CrFO in Pmmn, orthorhombic, temperature: 300 by HSE06+D3 (remark: without scattering by spins) -> BTE-calculated κ_latt in the direction of easiest heat flow at 300 K (DFT-HSE06) 110.94 W/m-K, average isotopically pure lattice thermal conductivity at 300 K (BTE, HSE06) 58.59 W/m-K, BTE-calculated a-axis lattice thermal conductivity κL at T = 300 K at the HSE06 level 110.94 W/m-K, bb component of the lattice thermal conductivity tensor at 300 K (BTE with HSE06 force constants) 56.87 W/m-K, HSE06 lattice thermal conductivity κ_lat in the c direction at 300 K from the phonon Boltzmann equation 6.16 W/m-K
In2AlP3 in I-4m2 by HSE06 -> BTE-calculated κ_latt in the direction of easiest heat flow at 300 K (DFT-HSE06) 40.34 W/m-K
sodium aurate in P2₁/c, monoclinic by HSE06 -> BTE-calculated κ_latt in the direction of easiest heat flow at 300 K (DFT-HSE06) 3.56 W/m-K
α-NaFeO2-type SrHfN2 in R-3m by HSE06 -> BTE-calculated κ_latt in the direction of easiest heat flow at 300 K (DFT-HSE06) 8.73 W/m-K, increase in lattice thermal conductivity on isotopic purification at 300 K (HSE06) 0.5 %
bixbyite scandium(III) oxide, temperature: 300 by HSE06 -> BTE-calculated κ_latt in the direction of easiest heat flow at 300 K (DFT-HSE06) 14.22 W/m-K, average isotopically pure lattice thermal conductivity at 300 K (BTE, HSE06) 14.25 W/m-K, HSE06-BTE ratio of four-phonon to total scattering for heat-conducting modes at T = 300 K 2.2 %, phonon mean free path at 50% cumulative lattice thermal conductivity at 300 K (BTE, HSE06) 71.3 nm, BTE-calculated a-axis lattice thermal conductivity κL at T = 300 K at the HSE06 level 14.22 W/m-K, bb component of the lattice thermal conductivity tensor at 300 K (BTE with HSE06 force constants) 14.22 W/m-K; vs observed: thermal conductivity 17 W/(m K) (polycrystal, 300 K)